First-principles data

Rb<sub>3</sub>AgBr<sub>2</sub> (space group I4/mmm)
functional: HSE06
calculated bandgap: 2.15 eV

Mo2Si (space group P-62m)
functional: LDA
calculated bandgap: 0.00 eV

fluorite-type MgF2 (space group Fm-3m)
functional: HSE06
calculated bandgap: 8.64 eV
experimental value: MgF2 (P42/mnm): optical gap = 11.8 eV (single crystal, approximate one-photon absorption edge)

perfluoropentacene (C<sub>22</sub>F<sub>14</sub>)
functional: r2SCAN+D4
calculated bandgap: 0.45 eV
experimental value: C22F14 (P21/c): band gap = 2.5 eV (film, 10 nm)